Formula & Space group & System & experimental value & Method & V/N [Å³/atom] \\
\hline
CsMgPuF6 & Imma, No. 74 & - & - & r2SCAN meta-GGA & 17 \\
DyNiSi & Pnma, No. 62 & - & - & r2SCAN meta-GGA & 17 \\
CaSnZn2O4 & Pmm2, No. 25 & - & - & r2SCAN meta-GGA & 16 \\
Zr6AlGe & C2 & - & - & r2SCAN meta-GGA & 22 \\
PbAlRuO6 & P-31c, No. 163 & - & - & r2SCAN meta-GGA & 11 \\
La2YGa & P4/mmm, No. 123 & - & - & SCAN+rVV10 & 28 \\
Y2ZnAl & P4/mmm, No. 123 & - & - & r2SCAN meta-GGA & 23 \\
Ta2Cr & I4/mmm, No. 139 & - & - & HSE12 & 16 \\
Hf3Si2 & P4/mbm & - & - & r²SCANh & 18 \\
Ta5WAs6 & Amm2, No. 38 & - & - & DFT (PBEsol) & 16 \\
BaMg7Zn5 & Imm2 & - & - & r2SCAN meta-GGA & 20 \\
Y3Pt12Zn & P4/mmm & - & - & r2SCAN meta-GGA & 17 \\
SrNiPtGe & P2/c & 2 + 2 superlattice & - & r2SCAN meta-GGA & 21 \\
Tl4Y3US8 & R-3m, No. 166 & - & - & r²SCAN+rVV10 & 26 \\
Nb8CuCd & P4mm, No. 99 & - & - & r2SCAN meta-GGA & 18 \\
NdCr19O48 & R3 & - & - & r²SCAN+U & 15 \\
Zn3P2O8 & P-1 & -1.5% uniaxial strain along [010] & unstrained Zn3P2O8 (C2/c): volume 12.80 Å³/atom (diffraction) & DFT (PBEsol) & 11 \\
Nd3Ga & Pm-3m, No. 221 & - & - & r2SCAN meta-GGA & 28 \\
AuGeSi & Amm2, No. 38 & - & - & r2SCAN meta-GGA & 21 \\
Mg2Ti5C3 & R-3m, No. 166 & - & - & r2SCAN meta-GGA & 14 \\
ZnTa2O6 & P4_22_12, No. 94 & - & ZnTa2O6 (Pbcn): volume 11.32 Å³/atom (diffraction) & r²SCANh & 12 \\
MgAgZn & Imma, No. 74 & - & - & r2SCAN meta-GGA & 17 \\
BHS & Pnnm, No. 58 & - & - & HSE06+D3 & 11 \\
Y3RhPt2ZnIn2 & Amm2, No. 38 & - & - & r2SCAN meta-GGA & 21 \\
Th3Sb3As & R3c, No. 161 & - & - & r²SCAN+rVV10 & 29 \\
La2Cu3Sn & Fmmm & - & - & r2SCAN meta-GGA & 23 \\
Cs(NO3)2 & C2/c, No. 15 & - & - & r2SCAN meta-GGA & 17 \\
RbK2ReO4 & I-4, No. 82 & under an applied pressure of 5 GPa & - & r2SCAN meta-GGA & 17 \\
Ge3Si4C3 & Cm & +0.5% biaxial strain in the (100) plane & - & HSE06 hybrid DFT & 14 \\
SnGeTe3 & P-31m, No. 162 & -1% (0001) biaxial strain & - & optB88-vdW & 33 \\
Fe5(PO4)4 & P-1, No. 2 & - & - & r²SCAN+U & 11 \\
RbKOsO2F4 & Cm, No. 8 & under an applied pressure of 8 GPa & - & SevenNet-l3i5 (machine-learned potential) & 14 \\